Calculated properties

Formula; Space group; System; Theory; Bulk modulus [GPa]; measured
Pb3MgS4; #221; -; DFT-PBEsol; 62; -
MoP; #187; under an applied pressure of 6 GPa; DFT-PBEsol; 264; MoP (WC-type hexagonal, P-6m2): bulk modulus = 213 GPa (powder, 300 K, high-pressure synchrotron XRD)